First-principles data

According to DFT (PBEsol), Y10BC in P2_1/m (2/2 superlattice) has a formation energy of 0.0 eV per atom. At the r²SCAN+SOC level, ordered CdS0.75Te0.25 in R3m shows a formation energy of -0.7 eV per atom. At the rVV10 level, PoCl in C2/m shows a formation energy of -0.5 eV per atom. At the r2SCAN meta-GGA level, LaCoN in P4_2/mmc shows a formation energy of -0.8 eV per atom. At the r2SCAN meta-GGA level, Mn12Ge5 in R32 shows a formation energy of -0.1 eV per atom. At the HSE06 hybrid DFT level, IrPtSi2 in Pmn21 (remark: doubtful: it includes the strain energy of another functional's geometry) shows a formation energy of -0.9 eV per atom. At the DFT-LDA level, Cd2Zn2Se3Te in Pm (remark: doubtful: it includes the strain energy of another functional's geometry) shows a formation energy of -0.5 eV per atom. According to DFT (PBEsol), Mo2Co3Al in P4/mmm has a formation energy of -0.2 eV per atom. At the r2SCAN meta-GGA level, La3MoN5 in I4/mcm shows a formation energy of -1.4 eV per atom. According to HSE06+D3, ThOTe in P4/nmm has a formation energy of -2.9 eV per atom. According to r2SCAN meta-GGA, LaPtGeSi in Cmcm has a formation energy of -1.1 eV per atom. According to HSE06 hybrid DFT, MoCo2NiAl2 in I4mm (remark: doubtful: it relaxed to a cell whose proportions differ from the given one's by over 8%) has a formation energy of -0.4 eV per atom. According to DFT (PBEsol), Cd3Hg2S4Se in I-4m2 has a formation energy of -0.4 eV per atom. According to r²SCAN+rVV10, Cs3GaAs2 in P2_1/c has a formation energy of -0.7 eV per atom. At the DFT (PBEsol) level, TlLiIrCl6 in P312 shows a formation energy of -0.9 eV per atom. According to r2SCAN meta-GGA, PrBiCu2O2S2 in P4mm has a formation energy of -1.5 eV per atom. At the r2SCAN meta-GGA level, BaYSn in P4/nmm shows a formation energy of -0.7 eV per atom. According to r²SCAN+rVV10, MnPtSe4 in C2/m has a formation energy of -0.5 eV per atom. At the AM05 level, Hf2W3CN4 in P3m1 (remark: doubtful: it includes the strain energy of another functional's geometry) shows a formation energy of -0.9 eV per atom. At the r²SCAN+U level, Ca16LaMo15O48 in P1 shows a formation energy of -2.7 eV per atom. According to SCAN, Ir4P4Se3S in R3 has a formation energy of -0.8 eV per atom. According to r2SCAN meta-GGA, Y2Sc3Se6 in C2/m has a formation energy of -2.0 eV per atom. At the r²SCAN+rVV10 level, Ba8W8C15 in P1 shows a formation energy of 0.0 eV per atom. At the r2SCAN meta-GGA level, YSc2Ge in P4/mmm shows a formation energy of -0.6 eV per atom. According to RPA@r²SCAN, Mg3NbSbO8 in R3m has a formation energy of -2.5 eV per atom. At the DFT (PBEsol) level, YNb2Ge2 in I4/mmm shows a formation energy of -0.7 eV per atom. At the r2SCAN meta-GGA level, La3PO3 in C2/m shows a formation energy of -3.1 eV per atom. According to vdW-DF-C09, Al3N2P in Cmc2_1 (remark: doubtful: it includes the strain energy of another functional's geometry) has a formation energy of -1.3 eV per atom. According to r2SCAN meta-GGA, CaCuSn2 in Cmcm has a formation energy of -0.3 eV per atom. As measured, Pd3Si (Pnma) has a formation enthalpy of -252.3 kJ/mol. At the RPA@PBEsol level, Pd3Si in Pm-3m (remark: doubtful: it includes the strain energy of another functional's geometry) shows a formation energy of -0.4 eV per atom. As measured, CdS (P63mc) has a formation enthalpy of -34.5 kcal/mol (α, wurtzite, 298 K). According to vdW-DF-cx, wurtzite CdS has a formation energy of -0.6 eV per atom. When Co2Al5 (P63/mmc) is measured, the formation enthalpy is -290 kJ/mol (experimental value quoted from de Boer et al.). According to r2SCAN meta-GGA, Co2Al5 in P63/mmc has a formation energy of -0.4 eV per atom.